Calculations on tetragonal Cl5H4K (space group No. 121) with r2SCAN+rVV10 yield a mean atomic volume of 23.1 Å^3/atom.

Calculations on orthorhombic HfZrNi intermetallic (space group No. 69) with r2SCAN yield a mean atomic volume of 18.0 Å^3/atom.

Calculations on monoclinic Br2O5Th3 (space group No. 12) with r2SCAN yield a mean atomic volume of 22.4 Å^3/atom.

With r2SCAN, we obtain for hexagonal K2LiBi intermetallic (space group No. 191) a mean atomic volume of 46.8 Å^3/atom.

Calculations on Mg2Rh (space group Pnma) with r2SCAN yield a mean atomic volume of 16.4 Å^3/atom.

Calculations on Mg2HfTiO6 (space group R3) with r2SCAN+rVV10 yield a mean atomic volume of 10.7 Å^3/atom.

Calculations on Cu3VSe4 (space group P-43m) with r2SCAN yield a mean atomic volume of 21.8 Å^3/atom.

Calculations on orthorhombic As2La2MnTe (space group No. 59) with r2SCAN yield a mean atomic volume of 28.9 Å^3/atom.

Calculations on triclinic Br5Fe4H3O3 (space group No. 1) with r2SCAN yield a mean atomic volume of 17.6 Å^3/atom.

Calculations on rhombohedral ordered Mg0.5Zn0.5GeO3 (space group No. 146) with r2SCAN yield a mean atomic volume of 9.8 Å^3/atom.

Calculations on hexagonal BC7K (space group No. 187) with r2SCAN yield a mean atomic volume of 13.1 Å^3/atom.

With r2SCAN, we obtain for orthorhombic barium lead fluoride BaPb2F6 (space group No. 71) a mean atomic volume of 18.1 Å^3/atom.

With PBE, we obtain for rock-salt CZr a mean atomic volume of 13.0 Å^3/atom. Measurements on CZr (Fm-3m) find a volume of 12.98 Å³/atom (298 K, diffraction).

With r2SCAN+rVV10, we obtain for tetragonal BaZnBi2 intermetallic (space group No. 139) a mean atomic volume of 31.6 Å^3/atom.

With r2SCAN, we obtain for rhombohedral Sc2CrBe3 intermetallic (space group No. 166) (no spin) a mean atomic volume of 13.4 Å^3/atom.

Calculations on tetragonal AlBGa2N4 (space group No. 111) with PET-OMat-S+D3(BJ) (machine-learned potential) yield a mean atomic volume of 9.6 Å^3/atom.